Simulation summary

1. rhombohedral RbGeBr3 (space group R3m): r²SCAN, of the electrons alone, at long wavelengths birefringence magnitude 0.004, refractive index 2.353
2. orthorhombic NaAlSe2 (space group Fdd2): r²SCAN, of the electrons alone, at long wavelengths birefringence magnitude 0.044, refractive index 2.121
3. monoclinic RaPbF4 (space group Cm): HSE06, of the electrons alone, at long wavelengths birefringence magnitude 0.010, refractive index 1.601
4. NaBe4P3 (space group R-3m): r²SCAN, of the electrons alone, at long wavelengths birefringence magnitude 0.285, refractive index 2.760
5. scheelite-type NaBiW2O8 (space group I-4): r²SCAN, of the electrons alone, at long wavelengths birefringence magnitude 0.062, refractive index 2.130
6. monoclinic CsGaTe2 (space group C2/c): r²SCAN, of the electrons alone, at long wavelengths birefringence magnitude 0.335, refractive index 2.287
7. rhombohedral PbHgSnTe3 (space group R3m): r²SCAN, of the electrons alone, at long wavelengths birefringence magnitude 0.320, refractive index 4.474
8. CsSbO2 (space group C2/c): HSE06, of the electrons alone, at long wavelengths birefringence magnitude 0.212, refractive index 1.787
9. MoO2Cl2 (space group Cc): r²SCAN, of the electrons alone birefringence magnitude 0.085, refractive index 1.995
10. sinhalite (MgAlBO4): HSE06, of the electrons alone, at long wavelengths birefringence magnitude 0.037, refractive index 1.668 [measured: size of the birefringence = 0.038 (sinhalite, single crystal, at 589 nm, natural gem), refractive index = 1.686 (sinhalite, at 589 nm, mean of highest and lowest indices)]
11. RbPbCl3 (space group R3c): r²SCAN, of the electrons alone, at long wavelengths birefringence magnitude 0.039, refractive index 1.831
12. monoclinic YB3O6 (space group C2/c): r²SCAN, of the electrons alone, at long wavelengths birefringence magnitude 0.081, refractive index 1.772
13. triclinic MgNbC2O5 (space group P-1): r²SCAN, of the electrons alone, at long wavelengths birefringence magnitude 0.351, refractive index 1.905
14. bromide of Millon's base (Hg2NBr): r²SCAN, of the electrons alone birefringence magnitude 0.014, refractive index 2.195
15. kyawthuite (BiSbO4): HSE06, of the electrons alone, at long wavelengths birefringence magnitude 0.115, refractive index 2.147
16. rhombohedral Tl2Mg(CO3)2 (space group R-3m): HSE06, of the electrons alone, at long wavelengths birefringence magnitude 0.179, refractive index 1.760
17. K2AgAuTe2 (space group P2/m): r²SCAN, of the electrons alone, at long wavelengths birefringence magnitude 0.962, refractive index 2.459
18. rhombohedral Cs3ScGe3Cl12 (space group R3m): r²SCAN, of the electrons alone, at long wavelengths birefringence magnitude 0.041, refractive index 1.863
19. orthorhombic LuSI (space group Pmmn): r²SCAN, of the electrons alone birefringence magnitude 0.245, refractive index 2.137
20. orthorhombic K2Li2Be3F10 (space group Fdd2): r²SCAN, of the electrons alone, at long wavelengths birefringence magnitude 0.005, refractive index 1.339
21. tetragonal BiOBr: r²SCAN, of the electrons alone, at long wavelengths birefringence magnitude 0.369, refractive index 2.460 [measured: BiOBr (layered BiOBr, P4/nmm): refractive index = 2.2 (nanostructure, at 1550 nm, in the basal plane, spectral ellipsometry)]
22. triclinic BiSb3O6 (space group P1): r²SCAN, of the electrons alone birefringence magnitude 0.248, refractive index 2.219
23. monoclinic YSeCl (space group P21/m): r²SCAN, of the electrons alone birefringence magnitude 0.335, refractive index 2.022
24. PbGa2SiS6 (space group P1): r²SCAN, of the electrons alone, at long wavelengths birefringence magnitude 0.167, refractive index 2.445